LDA gives SrB$_{2}$PtO$_{6}$ [R$\bar{3}$, #148] ((11$\bar{2}$0) in-plane biaxial strain of +2%) a calculated band-gap energy of 2.10 eV.

r2SCAN gives orthorhombic Eu$_{2}$TiO$_{5}$ a F$_{vib}$(50 K) of 61 meV/atom, a F$_{vib}$(100 K) of 59 meV/atom, a F$_{vib}$(200 K) of 49 meV/atom, a F$_{vib}$(298 K) of 31 meV/atom, a F$_{vib}$(600 K) of -61 meV/atom and a F$_{vib}$(1000 K) of -239 meV/atom.

LDA predicts that Ta$_{3}$Ir$_{5}$ [Amm2, #38] (remark: doubtful: it includes the strain energy of another functional's geometry) has an E$_{f}$ of -0.60 eV atom⁻¹.

r2SCAN gives Ba2AuCu2 [R-3m] a ρ$_{calc}$ of 6.035 g/cm3, a ⟨d$_{NN}$⟩ of 2.788 Å, a unit cell dimension a of 4.457 Å, a length of lattice vector c of 28.73 Å and a mean Au-site bond distance (CN = 6) of 2.616 Å.

r2SCAN predicts that La3In2Ga4 [C2/m] has an electric field gradient (EFG) V$_{zz}$ at indium nuclei of 0.71 ×10²¹ V/m², an In quadrupolar asymmetry parameter η$_{Q}$ of 0.42, a size of the In NMR quadrupolar coupling C$_{Q}$ of 13.3 MHz and a highest nuclear quadrupole resonance frequency of indium of 2.19 MHz.

r2SCAN+U predicts that SrZnV(PO4)2 [P-1] has a number of electrons in occupied 3d states per Zn atom of 9.9, an occupied Zn 3d band center relative to the valence band maximum of -6.95 eV, a number of electrons in occupied 3d states per V atom of 3.5, an occupied V 3d band center relative to the valence band maximum of -0.86 eV, a number of electrons in occupied 3p states per P atom of 1.0 and an occupied P 3p band center relative to the valence band maximum of -7.75 eV.

r2SCAN gives LaYW$_{2}$C$_{3}$ [Cm, #8] an interband contribution to ε$_{2}$ at 3 eV of 10 and an interband contribution to ε$_{2}$ at 5 eV of 8.8.

r2SCAN predicts that Y4B [Cmcm] has a ρ$_{calc}$ of 4.44 g/cm3, an energy above the convex hull of competing phases of 22 meV/atom, a cohesion energy of 4.70 eV atom⁻¹ and a total density of states (TDOS) at E$_{F}$ of 0.69 per eV per atom.

r2SCAN+rVV10 predicts that La$_{4}$Bi$_{2}$AsP [P2/m, #10] has an E$_{f}$ of -1.53 eV atom⁻¹.

HSE06 predicts that Ba$_{2}$La$_{4}$SO$_{7}$ [R3m, #160] ((0001) in-plane biaxial strain of +3%) has a lowest zone-centre optic mode frequency (negative when imaginary) of 54.24 1/cm.

r2SCAN gives PtP$_{2}$O$_{7}$ [P2$_{1}$/c, #14] a Fröhlich coupling constant α for electrons of 1.35, a polaron binding energy for electrons of 135 meV, a Fröhlich electron-phonon coupling parameter for holes of 1.80 and an E$_{bind}$ of the hole polaron of 182 meV.

HSE06 with spin–orbit coupling gives LaAgSnTe$_{3}$ [P2$_{1}$/m, #11] an electrical conductivity per relaxation time σ/τ of the undoped material at 600 K of 0.00012 ×10¹⁸ per Ω m s and an electrical conductivity per relaxation time σ/τ of the undoped material at 900 K of 0.0073 ×10¹⁸ per Ω m s.

r2SCAN gives Hf$_{2}$Ti [Pnma, #62] an interband contribution to ε$_{2}$ at 3 eV of 13 and an interband contribution to ε$_{2}$ at 5 eV of 6.9.

r2SCAN gives Mg$_{3}$PtSn [C2/m, #12] a L* of 81, a CIELAB red-green coordinate a* of 0.00, a CIELAB b* of -3 and a metric chroma C*$_{ab}$ of 3.

HSE06 gives ZrGe [Cmcm] (-1.5% biaxial strain in the (001) plane) a lowest zone-centre optic mode frequency (negative when imaginary) of 109.3 1/cm.

HSE06 predicts that PdNiGe [P4/nmm, #129] has a mean density of states in a window of roughly ±0.2 eV centred on E$_{F}$ of 0.123 states/eV per atom.

MACE-MPA-0 (machine-learned potential) gives In2B5N4As3 [Cm] a lowest zone-centre optic mode frequency (negative when imaginary) of 36.52 1/cm.

r2SCAN+rVV10 gives Ge$_{2}$As$_{2}$Te$_{5}$ [P$\bar{3}$m1, #164] (-1.5% [11$\bar{2}$0] uniaxial strain) a lowest zone-centre optic mode frequency (negative when imaginary) of -75.82 1/cm.

PET-OMat-S (machine-learned potential) gives Fe$_{3}$Ir$_{13}$ [Amm2, #38] a shear modulus (VRH average) of 176.1 GPa, an aggregate Young's modulus Y (VRH) of 365.2 GPa, a Poisson's ratio (Hill) of 0.037, a polycrystalline longitudinal elastic wave velocity v$_{l}$ of 4.312 km s⁻¹, a polycrystalline transverse sound velocity of 2.990 km s⁻¹ and a θ$_{D}$^el of 401.2 K.

PBEsol gives Nb$_{2}$Co$_{2}$In [P4/mbm, #127] a calculated band-gap energy of 0.00 eV.

PBEsol gives Y$_{2}$HfTi$_{3}$Ir$_{4}$ [C222, #21] a lowest zone-centre optic mode frequency (negative when imaginary) of 67.21 1/cm.

r2SCAN+rVV10 with HSE06 band edges predicts that I4/mcm Mo5Ge3(101) on Cm B4C(010) (remark: this method failed a lab check: a barrier's change between two metals on one substrate) has an n-SBH of 2.16 eV and a p-SBH of 1.63 eV.

HSE06 gives a (001) slab of Cu$_{3}$V$_{2}$O$_{9}$(O$_{2}$) [C2/m, #12] (outermost layer half a plane of O, subsurface 2 O, V and O, from the bulk band edges) a surface ionisation energy of 8.51 eV.

r2SCAN predicts that K$_{3}$EuGe$_{3}$O$_{8}$(OH)$_{2}$ [Pnma, #62] has a net spin moment of 0.32 μ_B/atom.

r2SCAN+rVV10 and r2SCAN gives Sn3GeS4 [Pm] a ν of the strongest IR band of 173 1/cm, an integrated molar absorption coefficient of the strongest IR band of 1779 km/mol, an IR intensity summed over all modes of 5518 km/mol and a highest LO frequency of the IR-active modes of 314 1/cm.

PBEsol gives linzhiite (FeSi$_{2}$) ((001) in-plane biaxial strain of -0.8%) a V/N of 12.1 Å^3/atom. When unstrained FeSi2 (P4/mmm) is measured, the volume is 12.47 Å³/atom (diffraction).

r2SCAN predicts that a neutral V vacancy in A15 V3As [Pm-3n] (V-rich) has an unrelaxed E$_{form}$ of 2.37 eV and a ΔM$_{net}$ of 0.0 Bohr magnetons.

r2SCAN gives Sc3IrGa3Ge2 [P-62m] a N(E$_{F}$) with SOC of 0.25 per eV per atom.

r2SCAN gives KNaSi$_{2}$O$_{5}$ [P2$_{1}$/c, #14] (temperature: 600 K) an a-axis lattice thermal conductivity of 2.3 W/mK, a κ$_{L}$,b of 1.1 W/mK and a lattice thermal conductivity κ$_{l}$ in the c direction of 0.98 W/mK.

r2SCAN gives Mg$_{2}$Pb$_{3}$GeSn$_{2}$S$_{8}$ [C2/m, #12] an E$_{f}$ of -0.71 eV atom⁻¹.

r2SCAN+rVV10 with HSE06 band edges gives F on S's site in HfS3 [P21/m] (site 2e at 0.74 0.25 0.45) (remark: further charges may be stable) a charge-state transition level (1+/0) referenced to the VBM of 1.87 eV and a charge-state transition level (1+/0) under the CBM of 0.10 eV.

r2SCAN predicts that Mg$_{2}$PdPt [I4/mmm, #139] has an unscreened Drude plasma energy of 6.87 eV, a minimum unscreened plasma energy over polarizations of 6.29 eV, a lowest plasmon energy of 15.50 eV, a −ε$_{1}$/ε$_{2}$ at 633 nm of 0.88, a total solar absorptance of an opaque surface of 28 % and a luminous transmittance T$_{lum}$ for a 10 nm thin film of 33 %.